{"formula": "Ag5MgPd6", "sg": "#65", "case": "(010) face, 12.0 Å thin film", "xc": "MS0", "calculated band gap [eV]": 0.00}
{"formula": "AlLaZn", "sg": "#44", "xc": "SevenNet-0 (machine-learned potential)", "lowest optical phonon at the zone centre (negative if imaginary) [cm⁻¹]": 39.72}
{"formula": "TaTc", "sg": "#221", "xc": "DFT (r2SCAN)", "shear modulus [GPa]": 142, "Young's modulus [GPa]": 364, "Poisson ratio": 0.28, "density [g/cm³]": 14.5, "hydrostatic bulk modulus [GPa]": 274, "universal anisotropy index": 0.36}
{"formula": "amorphous germanium-selenium-sulfur (28 at.% Ge, 49 at.% Se and 23 at.% S)", "xc": "r2SCAN with HSE06's shift", "remark": "a learned potential made the glass", "refractive index at 1550 nm": 2.290}
{"formula": "amorphous iron-titanium-boron alloy (72 at.% Fe, 9 at.% Ti and 19 at.% B)", "xc": "DFT (r2SCAN)", "remark": "a learned potential made the glass", "density [g/cm³]": 7.02}
{"formula": "MgN2Sn", "sg": "#122", "xc": "r2SCAN with HSE06 band edges", "p type limit above valence band [eV]": 1.29, "n type limit below conduction band [eV]": -0.77}
{"formula": "As6Sn2Sr5", "sg": "#55", "xc": "r2SCAN+rVV10", "bulk modulus [GPa]": 45}
{"formula": "B2BaO13S3", "sg": "#62", "xc": "DFT (r2SCAN)", "bulk modulus [GPa]": 36}
{"formula": "InS", "sg": "#139", "observed": "InS (Pnnm): smallest direct gap = 2.45 eV (single crystal, 290 K, electroreflectance); InS (β, orthorhombic, Pnnm): band gap = 2.07 eV (indirect)", "xc": "GW (G0W0@r2SCAN)", "calculated least direct gap [eV]": 1.66, "quasiparticle weight at valence top": 0.78, "quasiparticle weight at conduction bottom": 0.78, "calculated band gap with spin-orbit coupling [eV]": 0.71, "calculated least direct gap with spin-orbit coupling [eV]": 1.66}
{"formula": "a-SiN:H (77 at.% Si, 11 at.% N and 12 at.% H, density 2.251 g/cm³)", "xc": "r2SCAN+rVV10", "remark": "a learned potential made the glass", "Cahill-Pohl minimum thermal conductivity at 300 K [W/(m K)]": 1.1, "Cahill-Pohl minimum thermal conductivity at high temperature [W/(m K)]": 1.4, "longitudinal speed of sound [km/s]": 7.49, "transverse speed of sound [km/s]": 4.36}
{"formula": "Ti4GeAsN2", "sg": "P-6m2", "xc": "DFT (r2SCAN)", "remark": "metallic, and in good metals electrons carry most of the heat", "bulk over shear modulus": 1.75, "longitudinal sound speed [km/s]": 7.35, "transverse sound speed [km/s]": 4.19, "mean sound speed [km/s]": 4.65, "Debye temperature [K]": 592, "minimum lattice thermal conductivity [W/(m K)]": 1.6}
{"formula": "Fe3Mo/amorphous ZrO2 interface", "xc": "r2SCAN with HSE06 band edges", "remark": "a learned potential made the glass; doubtful", "hole barrier [eV]": 3.687}
{"formula": "CsK2NbO4", "sg": "#82", "xc": "hybrid DFT (HSE06)", "calculated smallest direct gap [eV]": 5.028}
{"formula": "α′-Ag3In", "sg": "#221", "case": "+0.5% axial strain in the [111] direction", "observed": "unstrained Ag3In (Pm-3m): volume = 17.79 Å³/atom (diffraction)", "xc": "hybrid DFT (HSE06)", "remark": "doubtful: the k-mesh, or the interpolation on it, may be too coarse", "volume [Å³/atom]": 18.7}
{"formula": "Cr", "sg": "#229", "observed": "ordered moment = 0.4 μB (for Cr, neutron diffraction)", "xc": "optB88-vdW", "spin moment of Cr [μB]": 0.95}
{"formula": "C16H16O2S", "sg": "#2", "xc": "r2SCAN+rVV10 shifted to the HSE06 gap", "refractive index at 589 nm (at 41° from c)": 1.72, "refractive index at 589 nm (at 16° from a)": 1.88, "refractive index at 589 nm (at 43° from b)": 2.05}
{"formula": "LaNaO6Zr2", "sg": "#146", "case": "-2.25% axial strain in the [1-100] direction", "xc": "hybrid DFT (HSE06)", "mean transverse strain [%]": 0.742}
{"formula": "LaN3O3SrTa2", "sg": "#1", "xc": "r2SCAN + SOC", "undoped conductivity over relaxation time (best conducting, 900 K) [×10¹⁸ per Ω m s]": 0.0040, "undoped conductivity over relaxation time (second, 900 K) [×10¹⁸ per Ω m s]": 0.0021, "undoped conductivity over relaxation time (third, 900 K) [×10¹⁸ per Ω m s]": 0.0014}
{"formula": "AsCoTe", "sg": "#14", "xc": "r2SCAN+rVV10", "calculated band gap [eV]": 0.00}
{"formula": "C6H14N4O2", "sg": "#15", "xc": "r2SCAN+rVV10", "field gradient Vzz (O) [×10²¹ V/m²]": 12.0, "field gradient's asymmetry (O)": 0.99, "quadrupole coupling size (O) [MHz]": 7.45, "highest NQR line (O) [MHz]": 1.97}
{"formula": "β1-AlCu3", "xc": "DFT (r2SCAN)", "resistivity at 300 K of a square wire 8 nm wide in r2SCAN, with any correction for spin-orbit coupling [μΩ cm]": 11.8, "Drude lifetime of the electrons at 300 K in r2SCAN, with any correction for spin-orbit coupling [fs]": 12.9, "phonon-limited resistivity at 77 K by Ziman's formula [μΩ cm]": 0.81, "plasma energy in r2SCAN, with any correction for spin-orbit coupling [eV]": 9.26, "rise of the phonon-limited resistivity with temperature at 300 K in r2SCAN, with any correction for spin-orbit coupling [% per K]": 0.357, "ratio of the highest to the lowest resistivity by direction in r2SCAN, with any correction for spin-orbit coupling": 1.00}
{"formula": "C18H20O", "sg": "#2", "xc": "r2SCAN+rVV10 shifted to the HSE06 gap", "onset of direct absorption at 1 per μm [eV]": 3.97, "calculated onset above band gap [eV]": 0.08, "onset of direct absorption at 10 per μm [eV]": 4.34, "direct absorption at 589 nm [per μm]": 0.00, "efficiency of an ideal solar cell 0.5 μm thick by direct absorption [%]": 0.0}
{"formula": "AuI2In", "sg": "#12", "xc": "DFT (r2SCAN)", "energy of formation [eV/atom]": -0.41}
{"formula": "FeSe4Zn3", "sg": "#25", "xc": "hybrid DFT (HSE06)", "calculated band gap [eV]": 2.52}